Crystal & Symmetry & Case & lab value & Method & Remark & Volume [Å³/atom] \\
\hline
Sr2As2O2S3 & C2/m & - & - & MACE-MPA-0+D3(BJ) (machine-learned potential) & - & 19.8 \\
TiW2 & P-3m1 & - & - & r2SCAN meta-GGA & - & 15.9 \\
Ti3Au & P4/mmm & -1% biaxial strain in the (001) plane & unstrained Ti3Au (Pm-3m): volume 17.83 Å³/atom (diffraction) & EAM (force field) & doubtful: it relaxed to a cell whose proportions differ from the given one's by over 8% & 17.9 \\
TiWMoMn & F-43m, no. 216 & - & - & r2SCAN meta-GGA & - & 14.6 \\